{"formula": "cubic CdZnSc2", "sg": "Fm-3m", "xc": "PET-OMAD-S (machine-learned potential)", "mean linear thermal expansion coefficient at 300 K [10⁻⁶/K]": 13.71, "mean Grüneisen parameter at 300 K": 1.465, "heat capacity at constant pressure at 300 K [J/(mol K)]": 97.44, "entropy at 298.15 K [J/(mol K)]": 152.36}
{"formula": "rock-salt CaSe", "sg": "Fm-3m", "xc": "PET-OMAD-S (machine-learned potential)", "mean linear thermal expansion coefficient at 300 K [10⁻⁶/K]": 15.24, "mean Grüneisen parameter at 300 K": 1.414, "heat capacity at constant pressure at 300 K [J/(mol K)]": 48.58, "entropy at 298.15 K [J/(mol K)]": 70.80, "lab value": "heat capacity = 48.1 J/(mol K) (B1, 298.15 K), standard entropy = 67 J/(mol K) (B1, 298.15 K)"}
{"formula": "Au", "sg": "Fm-3m", "case": "at 3 GPa", "xc": "DFT-PBEsol", "mean linear thermal expansion coefficient at 300 K [10⁻⁶/K]": 12.75, "mean Grüneisen parameter at 300 K": 3.024, "heat capacity at constant pressure at 300 K [J/(mol K)]": 25.50, "entropy at 298.15 K [J/(mol K)]": 46.64, "lab value": "Au (Fm-3m) at ambient pressure: linear thermal expansion coefficient = 14.2 10⁻⁶/K (298 K, CRC Handbook value), Grüneisen parameter = 2.91 (high-temperature harmonic limit, corrected to fixed volume, thermal expansion and bulk modulus); Au (fcc, Fm-3m) at ambient pressure: heat capacity = 25.5 J/(mol K) (293 K), standard entropy = 47.4 J/(mol K) (298 K)"}
{"formula": "body-centered cubic Ta", "xc": "DFT-PBEsol", "mean linear thermal expansion coefficient at 300 K [10⁻⁶/K]": 6.458, "mean Grüneisen parameter at 300 K": 1.712, "heat capacity at constant pressure at 300 K [J/(mol K)]": 25.41, "entropy at 298.15 K [J/(mol K)]": 41.36, "lab value": "linear thermal expansion coefficient = 6.5 10⁻⁶/K (at STP), Grüneisen parameter = 1.67, heat capacity = 25.3 J/(mol K) (293 K), standard entropy = 41.5 J/(mol K) (298 K)"}
{"formula": "cubic Hg3BeTe4", "sg": "P-43m", "xc": "DFT-PBEsol", "mean linear thermal expansion coefficient at 300 K [10⁻⁶/K]": 7.205, "mean Grüneisen parameter at 300 K": 0.780, "heat capacity at constant pressure at 300 K [J/(mol K)]": 190.72, "entropy at 298.15 K [J/(mol K)]": 371.68}
{"formula": "tetragonal KRbCl2", "sg": "P4/mmm", "xc": "DFT-PBEsol", "mean linear thermal expansion coefficient at 300 K [10⁻⁶/K]": 38.31, "mean Grüneisen parameter at 300 K": 1.639, "heat capacity at constant pressure at 300 K [J/(mol K)]": 103.16, "entropy at 298.15 K [J/(mol K)]": 180.12}
{"formula": "B1 MgS", "xc": "DFT-PBE", "mean linear thermal expansion coefficient at 300 K [10⁻⁶/K]": 16.32, "mean Grüneisen parameter at 300 K": 1.724, "heat capacity at constant pressure at 300 K [J/(mol K)]": 46.48, "entropy at 298.15 K [J/(mol K)]": 51.94, "lab value": "linear thermal expansion coefficient = 14.6 10⁻⁶/K (cubic), heat capacity = 45.58 J/(mol K) (298 K), standard entropy = 50 J/(mol K) (298 K)"}
{"formula": "LiH", "sg": "Fm-3m", "xc": "PET-OMAD-S (machine-learned potential)", "remark": "doubtful", "mean linear thermal expansion coefficient at 300 K [10⁻⁶/K]": 11.07, "mean Grüneisen parameter at 300 K": 0.445, "heat capacity at constant pressure at 300 K [J/(mol K)]": 27.58, "entropy at 298.15 K [J/(mol K)]": 18.636, "lab value": "linear thermal expansion coefficient = 52.4 10⁻⁶/K (polycrystal, 300 to 755 K, mean, pressed rods, dilatometry), heat capacity = 27.87 J/(mol K) (298 K), standard entropy = 20 J/(mol K) (298.15 K, evaluated compilation)"}
{"formula": "orthorhombic Si3GeO8", "sg": "Immm", "xc": "DFT-PBEsol", "mean linear thermal expansion coefficient at 300 K [10⁻⁶/K]": 4.754, "mean Grüneisen parameter at 300 K": 1.267, "heat capacity at constant pressure at 300 K [J/(mol K)]": 180.8, "entropy at 298.15 K [J/(mol K)]": 117.28}
{"formula": "Al", "xc": "DFT-PBEsol", "mean linear thermal expansion coefficient at 300 K [10⁻⁶/K]": 19.02, "mean Grüneisen parameter at 300 K": 2.008, "heat capacity at constant pressure at 300 K [J/(mol K)]": 23.77, "entropy at 298.15 K [J/(mol K)]": 26.75, "lab value": "linear thermal expansion coefficient = 23 10⁻⁶/K (fcc, 298 K), Grüneisen parameter = 2.1 (close-packed), heat capacity = 24.2 J/(mol K) (fcc, 298 K), standard entropy = 28.3 J/(mol K) (298.15 K, evaluated compilation)"}
{"formula": "zinc-blende BeSe", "sg": "F-43m", "case": "at 8 GPa", "xc": "DFT-PBEsol", "mean linear thermal expansion coefficient at 300 K [10⁻⁶/K]": 4.251, "mean Grüneisen parameter at 300 K": 0.699, "heat capacity at constant pressure at 300 K [J/(mol K)]": 37.54, "entropy at 298.15 K [J/(mol K)]": 40.78}
{"formula": "rock-salt PbS", "xc": "DFT-PBEsol", "mean linear thermal expansion coefficient at 300 K [10⁻⁶/K]": 20.04, "heat capacity at constant pressure at 300 K [J/(mol K)]": 50.36, "entropy at 298.15 K [J/(mol K)]": 89.68, "lab value": "linear thermal expansion coefficient = 20.3 10⁻⁶/K (cubic), heat capacity = 49.5 J/(mol K) (298 K), standard entropy = 91.3 J/(mol K) (cubic, 298 K)"}
{"formula": "delafossite AlCuO2", "sg": "R-3m", "xc": "DFT-PBEsol", "mean linear thermal expansion coefficient at 300 K [10⁻⁶/K]": 6.346, "mean Grüneisen parameter at 300 K": 1.117, "heat capacity at constant pressure at 300 K [J/(mol K)]": 71.40, "entropy at 298.15 K [J/(mol K)]": 65.64, "lab value": "linear thermal expansion coefficient = 11.2 10⁻⁶/K (delafossite, along a, 298 to 1273 K), standard entropy = 67 J/(mol K) (298 K)"}
{"formula": "rock-salt ScP", "sg": "Fm-3m", "xc": "DFT-PBEsol", "mean linear thermal expansion coefficient at 300 K [10⁻⁶/K]": 9.223, "mean Grüneisen parameter at 300 K": 1.430, "heat capacity at constant pressure at 300 K [J/(mol K)]": 44.68, "entropy at 298.15 K [J/(mol K)]": 46.38}
{"formula": "α2-GaTi3", "xc": "PET-OMAD-S (machine-learned potential)", "mean linear thermal expansion coefficient at 300 K [10⁻⁶/K]": 0.939, "thermal expansion coefficient across the c axis at 300 K [10⁻⁶/K]": 2.596, "thermal expansion coefficient along the c axis at 300 K [10⁻⁶/K]": -2.374, "mean Grüneisen parameter at 300 K": 0.152, "heat capacity at constant pressure at 300 K [J/(mol K)]": 92.60, "entropy at 298.15 K [J/(mol K)]": 115.52}
{"formula": "Rb2IBr", "sg": "P4/mmm", "xc": "DFT-PBEsol", "mean linear thermal expansion coefficient at 300 K [10⁻⁶/K]": 43.54, "mean Grüneisen parameter at 300 K": 1.727, "heat capacity at constant pressure at 300 K [J/(mol K)]": 105.68, "entropy at 298.15 K [J/(mol K)]": 230.76}
{"formula": "rock-salt NaI", "case": "at 1 GPa", "xc": "PET-OMAD-S (machine-learned potential)", "mean linear thermal expansion coefficient at 300 K [10⁻⁶/K]": 34.88, "mean Grüneisen parameter at 300 K": 1.669, "heat capacity at constant pressure at 300 K [J/(mol K)]": 51.36, "entropy at 298.15 K [J/(mol K)]": 94.58, "lab value": "NaI (Fm-3m) at ambient pressure: linear thermal expansion coefficient = 45.1 10⁻⁶/K (283 K), Grüneisen parameter = 1.59 (298.15 K, thermodynamic), heat capacity = 52.1 J/(mol K) (298 K), standard entropy = 98.5 J/(mol K) (298.15 K, evaluated compilation)"}
{"formula": "Ti3SiRu4", "sg": "Im-3m", "xc": "DFT-PBEsol", "mean linear thermal expansion coefficient at 300 K [10⁻⁶/K]": 6.581, "mean Grüneisen parameter at 300 K": 1.780, "heat capacity at constant pressure at 300 K [J/(mol K)]": 182.08, "entropy at 298.15 K [J/(mol K)]": 199.60}
{"formula": "rock-salt NaF", "sg": "Fm-3m", "xc": "DFT (LDA)", "mean linear thermal expansion coefficient at 300 K [10⁻⁶/K]": 26.08, "mean Grüneisen parameter at 300 K": 1.523, "heat capacity at constant pressure at 300 K [J/(mol K)]": 45.88, "entropy at 298.15 K [J/(mol K)]": 47.32, "lab value": "linear thermal expansion coefficient = 36 10⁻⁶/K (293 K), Grüneisen parameter = 1.5 (NaCl structure, high-temperature limit), heat capacity = 46.8 J/(mol K) (298 K), standard entropy = 51.21 J/(mol K) (298 K)"}
{"formula": "face-centered cubic Li", "xc": "DFT-PBEsol", "mean linear thermal expansion coefficient at 300 K [10⁻⁶/K]": 38.45, "mean Grüneisen parameter at 300 K": 0.832, "heat capacity at constant pressure at 300 K [J/(mol K)]": 23.58, "entropy at 298.15 K [J/(mol K)]": 26.72, "lab value": "Li (Im-3m): linear thermal expansion coefficient = 46.6 10⁻⁶/K (295 K), Grüneisen parameter = 0.9 (298 K), heat capacity = 25 J/(mol K) (293 K), standard entropy = 29.1 J/(mol K) (298.15 K, evaluated compilation)"}
{"formula": "ZnCdTe2", "sg": "P-4m2", "xc": "DFT (LDA)", "mean linear thermal expansion coefficient at 300 K [10⁻⁶/K]": 6.270, "mean Grüneisen parameter at 300 K": 0.712, "heat capacity at constant pressure at 300 K [J/(mol K)]": 97.00, "entropy at 298.15 K [J/(mol K)]": 173.36}
{"formula": "orthorhombic In", "sg": "Cmce", "xc": "PET-OMAD-S (machine-learned potential)", "mean linear thermal expansion coefficient at 300 K [10⁻⁶/K]": 21.16, "mean Grüneisen parameter at 300 K": 1.726, "heat capacity at constant pressure at 300 K [J/(mol K)]": 25.31, "entropy at 298.15 K [J/(mol K)]": 50.80, "lab value": "In (I4/mmm): heat capacity = 26.8 J/(mol K) (300 K, source labels it c_v); In (face-centred tetragonal, I4/mmm): linear thermal expansion coefficient = 33 10⁻⁶/K (293 to 373 K); In (tetragonal): standard entropy = 57.8 J/(mol K) (298 K, uncertain); In (tetragonal, I4/mmm): Grüneisen parameter = 2.35 (293 K)"}
{"formula": "rock-salt RbCl", "sg": "Fm-3m", "xc": "DFT-PBE", "mean linear thermal expansion coefficient at 300 K [10⁻⁶/K]": 41.81, "mean Grüneisen parameter at 300 K": 1.643, "heat capacity at constant pressure at 300 K [J/(mol K)]": 52.16, "entropy at 298.15 K [J/(mol K)]": 98.36, "lab value": "linear thermal expansion coefficient = 40.2 10⁻⁶/K (295 K, compiled room-temperature measurements), Grüneisen parameter = 0 (NaCl structure, low-temperature limit (T to 0 K)), heat capacity = 52.38 J/(mol K) (298 K), standard entropy = 95.9 J/(mol K) (B1, 298.15 K)"}
{"formula": "cubic Sr4Se3S", "sg": "Pm-3m", "xc": "PET-OMAD-S (machine-learned potential)", "mean linear thermal expansion coefficient at 300 K [10⁻⁶/K]": 15.53, "mean Grüneisen parameter at 300 K": 1.587, "heat capacity at constant pressure at 300 K [J/(mol K)]": 197.52, "entropy at 298.15 K [J/(mol K)]": 316.64}
{"formula": "cubic La4P3Te", "sg": "Pm-3m", "xc": "PET-OMAD-S (machine-learned potential)", "mean linear thermal expansion coefficient at 300 K [10⁻⁶/K]": 9.635, "mean Grüneisen parameter at 300 K": 1.633, "heat capacity at constant pressure at 300 K [J/(mol K)]": 195.20, "entropy at 298.15 K [J/(mol K)]": 320.72}
{"formula": "cubic In3AlSb4", "sg": "P-43m", "xc": "PET-OMAD-S (machine-learned potential)", "mean linear thermal expansion coefficient at 300 K [10⁻⁶/K]": 6.124, "mean Grüneisen parameter at 300 K": 0.660, "heat capacity at constant pressure at 300 K [J/(mol K)]": 191.60, "entropy at 298.15 K [J/(mol K)]": 331.04}
{"formula": "B2 RhAl", "sg": "Pm-3m", "case": "at 6 GPa", "xc": "PET-OMAD-S (machine-learned potential)", "mean linear thermal expansion coefficient at 300 K [10⁻⁶/K]": 8.589, "mean Grüneisen parameter at 300 K": 1.952, "heat capacity at constant pressure at 300 K [J/(mol K)]": 44.74, "entropy at 298.15 K [J/(mol K)]": 48.46}
{"formula": "BeTe", "sg": "F-43m", "case": "at 6 GPa", "xc": "DFT-PBEsol", "mean linear thermal expansion coefficient at 300 K [10⁻⁶/K]": 4.653, "mean Grüneisen parameter at 300 K": 0.722, "heat capacity at constant pressure at 300 K [J/(mol K)]": 39.50, "entropy at 298.15 K [J/(mol K)]": 50.22, "lab value": "BeTe (zinc blende, F-43m) at ambient pressure: linear thermal expansion coefficient = 7.66 10⁻⁶/K (300 K)"}
{"formula": "orthorhombic ZrHfCo4Si4", "sg": "Cmmm", "xc": "DFT-PBEsol", "mean linear thermal expansion coefficient at 300 K [10⁻⁶/K]": 7.447, "mean Grüneisen parameter at 300 K": 1.663, "heat capacity at constant pressure at 300 K [J/(mol K)]": 217.4, "entropy at 298.15 K [J/(mol K)]": 231.9}
{"formula": "tetragonal In2ZnSe4", "sg": "I-4", "xc": "DFT-PBEsol", "mean linear thermal expansion coefficient at 300 K [10⁻⁶/K]": 8.563, "mean Grüneisen parameter at 300 K": 0.585, "heat capacity at constant pressure at 300 K [J/(mol K)]": 167.93, "entropy at 298.15 K [J/(mol K)]": 279.72}
{"formula": "Al3BAs4", "sg": "P-43m", "xc": "DFT-PBEsol", "mean linear thermal expansion coefficient at 300 K [10⁻⁶/K]": 4.546, "mean Grüneisen parameter at 300 K": 0.653, "heat capacity at constant pressure at 300 K [J/(mol K)]": 171.04, "entropy at 298.15 K [J/(mol K)]": 201.28}
{"formula": "NaCl", "xc": "DFT-PBEsol", "mean linear thermal expansion coefficient at 300 K [10⁻⁶/K]": 37.38, "mean Grüneisen parameter at 300 K": 1.643, "heat capacity at constant pressure at 300 K [J/(mol K)]": 50.42, "entropy at 298.15 K [J/(mol K)]": 71.50, "lab value": "linear thermal expansion coefficient = 39.7 10⁻⁶/K (293 K), Grüneisen parameter = 1.62 (298.15 K, thermodynamic), heat capacity = 50.5 J/(mol K) (298 K), standard entropy = 72.13 J/(mol K) (halite, 298 K)"}